First-principles data

According to PET-MAD, harmonic, on a structure that the potential relaxed and DFT didn't, AuGaHfO3 in P21/c has a MLIP ratio of the top to the bottom of the first phonon gap (1 if gapless) of 1.02, a zero-point vibrational energy (ZPVE) from a machine-learning interatomic potential of 57.8 meV/atom and a vibrational entropy at 298 K by a learned potential of 147.6 J/(mol K). According to PBEsol+DMFT, Ir4Cr in I4/m has a Sommerfeld coefficient of 13.930 mJ/(mol K²). According to r2SCAN+rVV10, Au2Se in P4/nmm has a Cv(50 K) of 41.4 J/(mol K), a Cv(100 K) of 60.3 J/(mol K), a Cv(200 K) of 70.2 J/(mol K), a Cv(298 K) of 72.6 J/(mol K), a Cv(600 K) of 74.4 J/(mol K) and a Cv(1000 K) of 74.7 J/(mol K). At the r2SCAN+rVV10 level, CdHgSeS in R3m shows a vibrational entropy at 50 K of 44.4 J/(mol K), a vibrational entropy at 100 K of 84.0 J/(mol K), a vibrational entropy at 200 K of 140.4 J/(mol K), a vibrational entropy at 298 K of 177.6 J/(mol K), a vibrational entropy at 600 K of 245.2 J/(mol K) and a vibrational entropy at 1000 K of 296.0 J/(mol K). According to PBEsol+DMFT, AuRuP in F-43m has a Sommerfeld coefficient of 4.137 mJ/(mol K²). At the r2SCAN meta-GGA level, BaGaAlH2 in P3m1 shows an energy above the hull (EAH) of 0.0 meV/atom, a cohesive energy (E_coh) of 3.13 eV per atom, an electronic density of states at the Fermi level N(EF) of 0.04 per eV per atom, a γ_band of 0.55 mJ/(mol K²) and a density ρ of 4.36 g cm⁻³. At the r2SCAN meta-GGA level, Ir4TbB4 in P4_2/n (remark: 4f levels left out) shows an energy above the hull (EAH) of 0.0 meV/atom, an electronic density of states at the Fermi level N(EF) of 0.24 per eV per atom, a γ_band of 5.13 mJ/(mol K²), a density ρ of 14.08 g cm⁻³ and a formation energy E_f calculated with spin–orbit coupling (SOC) of -0.614 eV per atom. At the r2SCAN+rVV10 level, PaSe5 in Cmcm shows an energy above the hull (EAH) of 115 meV/atom, a cohesive energy (E_coh) of 4.18 eV per atom, an electronic density of states at the Fermi level N(EF) of 0.10 per eV per atom, a γ_band of 1.50 mJ/(mol K²), a density ρ of 5.74 g cm⁻³ and a formation energy E_f calculated with spin–orbit coupling (SOC) of -0.801 eV per atom. At the r2SCAN meta-GGA level, SnCuAg2 in F-43m shows an energy above the hull (EAH) of 118 meV/atom, a cohesive energy (E_coh) of 3.11 eV per atom, an electronic density of states at the Fermi level N(EF) of 0.22 per eV per atom, a γ_band of 2.08 mJ/(mol K²), a density ρ of 9.49 g cm⁻³ and a formation energy E_f calculated with spin–orbit coupling (SOC) of 0.120 eV per atom. According to r2SCAN meta-GGA, Ru6CaAs4 in P-6m2 has an energy above the hull (EAH) of 53 meV/atom, a cohesive energy (E_coh) of 5.07 eV per atom, an electronic density of states at the Fermi level N(EF) of 0.45 per eV per atom, a γ_band of 11.8 mJ/(mol K²) and a density ρ of 9.31 g cm⁻³. According to r2SCAN+rVV10, amorphous Al55Sc35Si10 oxide (remark: a learned potential made the glass) has a vibrational entropy S_vib at 300 K of 1.77 k_B per atom and a zero-point energy (ZPE) of 85.4 meV/atom. At the r2SCAN meta-GGA level, IrZr in Cmcm shows a vibrational entropy at 50 K of 8.8 J/(mol K), a vibrational entropy at 100 K of 27.4 J/(mol K), a vibrational entropy at 200 K of 56.2 J/(mol K), a vibrational entropy at 298 K of 74.8 J/(mol K), a vibrational entropy at 600 K of 108.8 J/(mol K) and a vibrational entropy at 1000 K of 134.2 J/(mol K). At the PBEsol+DMFT level, Ti6O in P-31m (under biaxial strain of +2% in the (11-20) plane) shows a Sommerfeld coefficient of 16.394 mJ/(mol K²). According to r2SCAN meta-GGA, Ga2InBa6 in Immm has an energy above the hull (EAH) of 38 meV/atom, a cohesive energy (E_coh) of 2.60 eV per atom, an electronic density of states at the Fermi level N(EF) of 0.89 per eV per atom, a γ_band of 18.81 mJ/(mol K²) and a density ρ of 4.46 g cm⁻³. According to PET-MAD, harmonic, on a structure that the potential relaxed and DFT didn't, GaYSrTe4 in Pnma has a MLIP ratio of the top to the bottom of the first phonon gap (1 if gapless) of 1, a zero-point vibrational energy (ZPVE) from a machine-learning interatomic potential of 19.9 meV/atom and a vibrational entropy at 298 K by a learned potential of 321.3 J/(mol K). Experimentally, Mn3C (Pnma) has a density of 7.53 g/cm³ (X-ray). At the r2SCAN meta-GGA level, Mn3C in Cmcm shows an energy above the hull (EAH) of 137 meV/atom, a cohesive energy (E_coh) of 4.26 eV per atom, an electronic density of states at the Fermi level N(EF) of 0.60 per eV per atom, a γ_band of 5.60 mJ/(mol K²) and a density ρ of 6.90 g cm⁻³. At the r2SCAN meta-GGA level, Co70B6P17C7 glass (remark: a learned potential made the glass) shows a vibrational entropy S_vib at 300 K of 3.04 k_B per atom and a zero-point energy (ZPE) of 48.5 meV/atom. According to PBEsol+DMFT, MnGe2 in Fmmm has a Sommerfeld coefficient of 42.57 mJ/(mol K²). According to PET-MAD, harmonic, on a structure that the potential relaxed and DFT didn't, GaNbO3 in Pc has a MLIP ratio of the top to the bottom of the first phonon gap (1 if gapless) of 1.08, a zero-point vibrational energy (ZPVE) from a machine-learning interatomic potential of 62.4 meV/atom and a vibrational entropy at 298 K by a learned potential of 101.5 J/(mol K). As measured, RbCl (Fm-3m) has a linear thermal expansion coefficient of 38.13 10⁻⁶/K (powder, 293 to 463 K, X-ray diffraction), a Grüneisen parameter of 1.57 (NaCl structure, 298 K, thermodynamic), a heat capacity of 51.6 J/(mol K) (rock salt, 298 K) and a standard entropy of 95.9 J/(mol K) (298 K). At the r2SCAN meta-GGA level, B1 RbCl shows an average linear thermal expansion coefficient at 300 K of 33.82 10⁻⁶/K, a Grüneisen constant γ at 300 K of 1.527, a CP(T = 300 K) of 51.22 J/(mol K) and an entropy at 298.15 K of 94.16 J/(mol K). At the r2SCAN meta-GGA level, SnSi7 in Pmm2 shows a lowest optical-branch frequency at the BZ center (negative for an imaginary mode) of 87.68 cm⁻¹, an average linear thermal expansion coefficient at 300 K of 3.280 10⁻⁶/K, a Grüneisen constant γ at 300 K of 0.548, a CP(T = 300 K) of 164.00 J/(mol K) and an entropy at 298.15 K of 171.92 J/(mol K). At the r2SCAN meta-GGA level, AuGa in Pnma shows a mass-specific heat capacity at 300 K of 0.190 J/g·K and an electronic specific heat Cel of 0.4 J/(mol K). At the PBEsol+DMFT level, InZnRuZr in F-43m shows a Sommerfeld coefficient of 9.380 mJ/(mol K²). According to r2SCAN meta-GGA, Cu4AgAu7 in P-1 has an energy above the hull (EAH) of 38 meV/atom, a cohesive energy (E_coh) of 3.55 eV per atom, an electronic density of states at the Fermi level N(EF) of 0.26 per eV per atom, a γ_band of 7.3 mJ/(mol K²), a density ρ of 15.37 g cm⁻³ and a formation energy E_f calculated with spin–orbit coupling (SOC) of -0.026 eV per atom.